r2SCAN+rVV10 gives ordered Sr0.5Ca0.5Se (R-3m) a vibrational entropy (50 K) of 7.8 J/(mol K), a vibrational entropy (100 K) of 26.8 J/(mol K), a vibrational entropy (200 K) of 55.8 J/(mol K), a vibrational entropy (298 K) of 74.6 J/(mol K), a vibrational entropy (600 K) of 108.6 J/(mol K) and a vibrational entropy (1000 K) of 134.0 J/(mol K).
r2SCAN predicts that MnPt2Zn (P4/mmm) has an energy above hull of 23 meV/atom, a cohesive energy of 4.69 eV/atom, a states at Fermi level of 0.26 per eV per atom, an unenhanced Sommerfeld coefficient of 2.48 mJ/(mol K²), a density of 14.59 g/cm³ and a formation energy with spin-orbit coupling of -0.647 eV/atom.
PBEsol+DMFT gives VW2CN2 (C2) (at 15 GPa) an electronic heat capacity coefficient γ of 5.694 mJ/(mol K²).
r2SCAN gives NiRh4Ga3 (Pmmm) an energy above hull of 13 meV/atom, a cohesive energy of 4.95 eV/atom, a states at Fermi level of 0.32 per eV per atom, an unenhanced Sommerfeld coefficient of 6.00 mJ/(mol K²) and a density of 10.65 g/cm³.
r2SCAN predicts that Ag5Zn7 (C2/m) has an energy above hull of 29 meV/atom, a cohesive energy of 2.08 eV/atom, a states at Fermi level of 0.27 per eV per atom, an unenhanced Sommerfeld coefficient of 7.7 mJ/(mol K²) and a density of 8.96 g/cm³.
r2SCAN gives Ti3TaNb4 (Immm) an energy above hull of 44 meV/atom, a cohesive energy of 5.93 eV/atom, a states at Fermi level of 1.38 per eV per atom, an unenhanced Sommerfeld coefficient of 26.08 mJ/(mol K²), a density of 8.15 g/cm³ and a formation energy with spin-orbit coupling of 0.040 eV/atom.
PBEsol gives InVO4 (indium orthovanadate) (Cmcm) a lowest optical phonon at the zone centre (negative if imaginary) of 101.9 cm⁻¹, a mean linear thermal expansion coefficient at 300 K of 4.821 10⁻⁶/K, a mean Grüneisen parameter at 300 K of 0.480, a heat capacity at constant pressure at 300 K of 111.36 J/(mol K) and an entropy at 298.15 K of 117.96 J/(mol K).
Experimentally, BaPtP (P213) has a Sommerfeld coefficient of 2.7 mJ/(mol K²) (from 2.0 to 3.2 K, from the heat capacity, on a polycrystal). r2SCAN+rVV10 predicts that BaPtP (P21/c) has an energy above hull of 20 meV/atom, a cohesive energy of 5.20 eV/atom, a states at Fermi level of 0.04 per eV per atom, an unenhanced Sommerfeld coefficient of 0.27 mJ/(mol K²), a density of 8.12 g/cm³ and a formation energy with spin-orbit coupling of -1.216 eV/atom.
r2SCAN predicts that La3ZnGe (P-1) has an energy above hull of 88 meV/atom, a cohesive energy of 3.94 eV/atom, a states at Fermi level of 0.77 per eV per atom, an unenhanced Sommerfeld coefficient of 9.10 mJ/(mol K²) and a density of 6.16 g/cm³.
PBEsol+DMFT predicts that CoInAl4 (Pm) has an electronic heat capacity coefficient γ of 6.690 mJ/(mol K²).
r2SCAN predicts that L12 MnNi3 (Pm-3m) has an isochoric heat capacity (50 K) of 12.8 J/(mol K), an isochoric heat capacity (100 K) of 49.2 J/(mol K), an isochoric heat capacity (200 K) of 81.6 J/(mol K), an isochoric heat capacity (298 K) of 91.2 J/(mol K), an isochoric heat capacity (600 K) of 97.6 J/(mol K) and an isochoric heat capacity (1000 K) of 98.8 J/(mol K).
r2SCAN predicts that Ti5Co6Ni (Immm) has an energy above hull of 56 meV/atom, a cohesive energy of 5.02 eV/atom, a states at Fermi level of 0.54 per eV per atom, an unenhanced Sommerfeld coefficient of 15.4 mJ/(mol K²) and a density of 7.04 g/cm³.
PBEsol+DMFT predicts that Rh6CuNiAl4 (I4/mmm) ((100) in-plane biaxial strain of -1.5%) has an electronic heat capacity coefficient γ of 30.29 mJ/(mol K²).
r2SCAN+U predicts that W3O7(PO4) (P212121) has an energy above hull of 0.0 meV/atom, a states at Fermi level of 0.07 per eV per atom, an unenhanced Sommerfeld coefficient of 2.6 mJ/(mol K²), a density of 6.10 g/cm³ and a states at Fermi level with spin-orbit coupling of 0.09 per eV per atom.
r2SCAN gives Mg2IrAu (P4/mmm) an energy above hull of 22 meV/atom, a cohesive energy of 3.98 eV/atom, a states at Fermi level of 0.31 per eV per atom, an unenhanced Sommerfeld coefficient of 2.92 mJ/(mol K²), a density of 11.51 g/cm³ and a formation energy with spin-orbit coupling of -0.481 eV/atom.
r2SCAN gives Mn2Co21B6 (Fm-3m) a specific heat at 300 K of 0.466 J/(g K) and an electrons part of heat capacity of 20 J/(mol K).
Experimentally, BaO (Fm-3m) has a linear thermal expansion coefficient of 17.8 10⁻⁶/K (mean), a heat capacity of 47.45 J/(mol K) (298 K) and a standard entropy of 70.4 J/(mol K) (298 K). Experimentally, BaO (NaCl type, Fm-3m) has a linear thermal expansion coefficient of 12.8 10⁻⁶/K (mean coefficient on heating, labelled alpha-1000). Experimentally, BaO (rock salt, Fm-3m) has a Grüneisen parameter of 1.598 (296 K). PBEsol predicts that NiAs-type baria (BaO) has a lowest optical phonon at the zone centre (negative if imaginary) of 81.80 cm⁻¹, a thermal expansion coefficient across the c axis at 300 K of 16.18 10⁻⁶/K, a thermal expansion coefficient along the c axis at 300 K of 14.60 10⁻⁶/K, a mean Grüneisen parameter at 300 K of 1.843, a heat capacity at constant pressure at 300 K of 47.64 J/(mol K) and an entropy at 298.15 K of 67.88 J/(mol K).
r2SCAN+rVV10 gives Cs3RbCl4 (Cmmm) a vibrational entropy (50 K) of 92.8 J/(mol K), a vibrational entropy (100 K) of 197.6 J/(mol K), a vibrational entropy (200 K) of 325.6 J/(mol K), a vibrational entropy (298 K) of 403.2 J/(mol K), a vibrational entropy (600 K) of 541.6 J/(mol K) and a vibrational entropy (1000 K) of 643.2 J/(mol K).
r2SCAN gives HfCuGaAl (Pmmm) a lowest optical phonon at the zone centre (negative if imaginary) of 109.1 cm⁻¹, a mean linear thermal expansion coefficient at 300 K of 11.89 10⁻⁶/K, a mean Grüneisen parameter at 300 K of 1.828, a heat capacity at constant pressure at 300 K of 96.28 J/(mol K) and an entropy at 298.15 K of 134.24 J/(mol K).
PET-OMAD-S (machine-learned potential) predicts that In2GaN3 (P-3m1) has an entropy at 298.15 K of 142.20 J/(mol K).
r2SCAN predicts that La2Rh3As (R-3m) has an energy above hull of 103 meV/atom, a cohesive energy of 5.41 eV/atom, a states at Fermi level of 0.65 per eV per atom, an unenhanced Sommerfeld coefficient of 9.12 mJ/(mol K²) and a density of 9.70 g/cm³.
PBEsol+DMFT gives a (100) thin film of Hf2Co2In (about 7 Å thick, orientation given in the ordered crystal's axes, with iridium in place of the outermost cobalt) an electronic heat capacity coefficient γ of 10.905 mJ/(mol K²).
PET-MAD, harmonic, at constant volume, on a structure that the potential relaxed and DFT didn't gives HfSi3 (Pmma) a harmonic heat capacity at 298 K by a learned potential of 86.0 J/(mol K).
PET-OMAD-S (machine-learned potential) predicts that CrB-type yttrium monosilicide (YSi) (Cmcm) has a lowest optical phonon at the zone centre (negative if imaginary) of 148.4 cm⁻¹, a mean linear thermal expansion coefficient at 300 K of 9.062 10⁻⁶/K, a mean Grüneisen parameter at 300 K of 1.337, a heat capacity at constant pressure at 300 K of 45.96 J/(mol K) and an entropy at 298.15 K of 56.14 J/(mol K).
r2SCAN+rVV10 gives C6H6LiNO4 (P21/c) an isochoric heat capacity (50 K) of 36 J/(mol K), an isochoric heat capacity (100 K) of 77 J/(mol K), an isochoric heat capacity (200 K) of 137 J/(mol K), an isochoric heat capacity (298 K) of 191 J/(mol K), an isochoric heat capacity (600 K) of 297 J/(mol K) and an isochoric heat capacity (1000 K) of 362 J/(mol K).
r2SCAN predicts that Ba3Pd2Zn9 (Immm) has an energy above hull of 85 meV/atom, a cohesive energy of 2.26 eV/atom, a states at Fermi level of 0.41 per eV per atom, an unenhanced Sommerfeld coefficient of 13.6 mJ/(mol K²) and a density of 6.43 g/cm³.
PBEsol+DMFT predicts that Ti2W2C3(001) (C2/m) (slab thickness = 10.3 Å) has an electronic heat capacity coefficient γ of 9.233 mJ/(mol K²).
r2SCAN gives CuSi64 (R-3m) an energy above hull of 30 meV/atom, a cohesive energy of 4.63 eV/atom, a states at Fermi level of 0.10 per eV per atom, an unenhanced Sommerfeld coefficient of 15.6 mJ/(mol K²) and a density of 2.38 g/cm³.
r2SCAN gives Hf2TcIr (Fm-3m) an energy above hull of 0.0 meV/atom, a cohesive energy of 7.45 eV/atom, a states at Fermi level of 0.15 per eV per atom, an unenhanced Sommerfeld coefficient of 1.40 mJ/(mol K²), a density of 15.66 g/cm³ and a formation energy with spin-orbit coupling of -0.938 eV/atom.
r2SCAN gives Sc7Pd2Se2 (Imm2) an energy above hull of 10 meV/atom, a cohesive energy of 4.79 eV/atom, a states at Fermi level of 0.83 per eV per atom, an unenhanced Sommerfeld coefficient of 21.6 mJ/(mol K²) and a density of 5.00 g/cm³.
r2SCAN, harmonic predicts that PdSn2 (Fm-3m) has a ratio of the lowest phonon gap's upper edge to its lower (1 if there is no gap) by r2SCAN of 1, a zero-point energy by r2SCAN of 20.1 meV per atom and a vibrational entropy at 298 K by r2SCAN of 130.2 J/(mol K).
r2SCAN, quasi-harmonic to first order, at constant pressure, with the electrons' part, if any gives ordered Hf0.5Zr0.5Fe2 (F-43m) a heat capacity at constant pressure at 300 K by r2SCAN of 71.1 J/(mol K).